Simulation summary

r2SCAN+rVV10 gives Ag2Cd5In4Se12 (I222) a magnetic moment of 0.00 μB/atom.
r²SCAN predicts that V6FeIr (Pm-3, cubic) has a magnetic moment of 0.00 μB/atom.
r²SCAN predicts that LiMnAuGa (F-43m, cubic) has a magnetic moment of 1.02 μB/atom.
r2SCAN+rVV10 gives Zr2NCl2 (P-3m1) a magnetic moment of 0.00 μB/atom.
r²SCAN gives CaYNiH5 (I4mm, tetragonal) a magnetic moment of 0.00 μB/atom.
r2SCAN+U gives FeO(OH) (P212121) a magnetic moment of 0.00 μB/atom.
r²SCAN gives FeP2S2 (P21/c, monoclinic) a magnetic moment of 0.00 μB/atom.
HSE gives LiGa2AsSe2 (I-4m2, tetragonal) a magnetic moment of 0.00 μB/atom.
r²SCAN predicts that RaBiCuS3 (P4/nmm, tetragonal) has a magnetic moment of 0.00 μB/atom.
r2SCAN+U+rVV10 predicts that Rb3CrF6 (Fm-3m, cubic) (remark: the magnetic order is undecided) has a magnetic moment of 0.30 μB/atom.
GGA-PBE predicts that CaRu6B4 (P-6m2, hexagonal) has a magnetic moment of 0.00 μB/atom.
r²SCAN gives Ni3B12S8 (R-3m) a magnetic moment of 0.00 μB/atom.
r²SCAN predicts that BaSbBr (Pnma, orthorhombic) has a magnetic moment of 0.00 μB/atom.
r²SCAN gives MgZrCu2 (Fm-3m, cubic) a magnetic moment of 0.00 μB/atom.
vdW-DF-cx gives TlAu3Se2 (P-3m1, trigonal) a magnetic moment of 0.00 μB/atom.
When CeSi (Pnma) is measured, the saturation moment per atom is 0.875 μB (orthorhombic FeB-type, single crystal). r²SCAN gives CeSi (Pnma, orthorhombic) (remark: the magnetic order is undecided) a magnetic moment of 0.00 μB/atom.
r2SCAN+rVV10 predicts that MgInBr3 (R3m, rhombohedral) has a magnetic moment of 0.00 μB/atom.
vdW-DF-cx predicts that Ag2CuNbSe4 (P-42m, tetragonal) has a magnetic moment of 0.00 μB/atom.
r²SCAN predicts that ReCo2Al3Ge2 (P-1, triclinic) has a magnetic moment of 0.10 μB/atom.
r2SCAN+rVV10 gives KBa2NPo (P4/mmm, tetragonal) a magnetic moment of 0.00 μB/atom.
r2SCAN+rVV10 gives AuOBr (P3m1, trigonal) a magnetic moment of 0.00 μB/atom.
r2SCAN+rVV10 predicts that LuHfTe (I4/mmm) has a magnetic moment of 0.00 μB/atom.
r2SCAN+rVV10 predicts that Pb2Cu2Te3 (Pnma, orthorhombic) has a magnetic moment of 0.00 μB/atom.
r²SCAN gives Pd4S (P-421c, tetragonal) a magnetic moment of 0.00 μB/atom.
r²SCAN predicts that Ta4Ni3Zn (Fm-3m, cubic) has a magnetic moment of 0.00 μB/atom.
r2SCAN+rVV10 predicts that NaZnP7 (P1, triclinic) has a magnetic moment of 0.00 μB/atom.
r²SCAN predicts that BaNiPbSn3 (Cmcm, orthorhombic) has a magnetic moment of 0.00 μB/atom.
r2SCAN+rVV10 gives SrSn2As2 (R-3m, rhombohedral) a magnetic moment of 0.00 μB/atom.
r²SCAN predicts that Au2P5 (C2/m) has a magnetic moment of 0.00 μB/atom.
r²SCAN predicts that CeTaN3 (R3c, rhombohedral) has a magnetic moment of 0.00 μB/atom.
r2SCAN+rVV10 gives LiTl3F4 (Cmm2, orthorhombic) a magnetic moment of 0.00 μB/atom.
r²SCAN predicts that Li2Ni3CuGe2 (P-4m2, tetragonal) has a magnetic moment of 0.00 μB/atom.